When Cu5PdSb3 (space group Pmmn, No. 59) is calculated with LDA, the theoretical density is 9.32 g/cm³, the E_hull (compound itself excluded from the hull) is 54 meV atom⁻¹ and the density of states at the Fermi level is 0.29 per eV per atom.
When GeNi3S5 (space group P-3m1, No. 164) is calculated with r2SCAN+rVV10, the theoretical density is 4.63 g/cm³, the E_hull (compound itself excluded from the hull) is 24 meV atom⁻¹ and the cohesive energy is 4.25 eV/atom.
We ran r2SCAN on CuNb (space group P4/mmm, No. 123) and found that its theoretical density is 8.791 g/cm³, its mean nearest-neighbour (NN) spacing is 2.750 angstrom, its cell parameter a is 2.750 angstrom, its cell parameter along the c axis is 3.908 angstrom and its average distance from the Cu site to its 12 nearest neighbors is 2.754 angstrom.
We ran r2SCAN on Ni3Si2Y (space group C2/m, No. 12) and found that its theoretical density is 6.39 g/cm³, its E_hull (compound itself excluded from the hull) is -6 meV atom⁻¹, its cohesive energy is 5.34 eV/atom and its density of states at the Fermi level is 0.47 per eV per atom.
When BaSr4Sc (space group Amm2) is calculated with r2SCAN, the theoretical density is 2.959 g/cm³, the mean nearest-neighbour (NN) spacing is 3.994 angstrom, the cell parameter a is 6.747 angstrom, the b is 12.31 angstrom, the cell parameter along the c axis is 7.201 angstrom and the average distance from the Sc site to its 12 nearest neighbors is 4.098 angstrom.
When AuBiHfTe4 (space group P2/m, No. 10) is calculated with r2SCAN+rVV10, the theoretical density is 8.03 g/cm³, the E_hull (compound itself excluded from the hull) is 148 meV atom⁻¹ and the cohesive energy is 3.67 eV/atom.
When HfO6Sc3 (space group P2_1/m, No. 11) is calculated with r2SCAN, the theoretical density is 6.19 g/cm³, the E_hull (compound itself excluded from the hull) is 99 meV atom⁻¹, the cohesive energy is 7.20 eV/atom and the density of states at the Fermi level is 0.08 per eV per atom.
We ran r2SCAN+rVV10 on melt-quenched amorphous 44.6SiO2·17.8B2O3·28CaO·9.6Al2O3 (remark: a learned potential made the glass) and found that its density (d) is 2.465 g/cm³, its Young's modulus (Y) is 59.637 GPa, its average cation coordination number is 4.253, its mean bond length ⟨d⟩ is 1.846 angstrom and its E_form is -2.997 eV/atom.
We ran r2SCAN on Ba3ScGe (space group P4/nmm) and found that its theoretical density is 4.07 g/cm³, its cohesive energy is 3.23 eV/atom and its density of states at the Fermi level is 0.65 per eV per atom.
We ran r2SCAN+rVV10 on melt-quenched amorphous 80ZrO2·20TeO2 (remark: a learned potential made the glass) and found that its density (d) is 5.512 g/cm³, its Young's modulus (Y) is 105.110 GPa, its average cation coordination number is 6.123, its mean bond length ⟨d⟩ is 2.114 angstrom and its E_form is -3.136 eV/atom.
We ran r2SCAN on CaHfN2 (space group I41/amd) and found that its theoretical density is 7.959 g/cm³, its mean nearest-neighbour (NN) spacing is 2.214 angstrom, its cell parameter a is 4.654 angstrom, its cell parameter along the c axis is 9.499 angstrom and its average distance from the Ca site to its 4 nearest neighbors is 2.336 angstrom.
Measurements on Ga4V2Zr (I4/mmm) find a = 6.462, c = 5.207 Å. We ran r2SCAN on Ga4V2Zr (space group I4/mmm, No. 139) and found that its theoretical density is 7.344 g/cm³, its mean nearest-neighbour (NN) spacing is 2.579 angstrom, its cell parameter a is 6.434 angstrom, its cell parameter along the c axis is 5.156 angstrom and its average distance from the Zr site to its 4 nearest neighbors is 2.758 angstrom.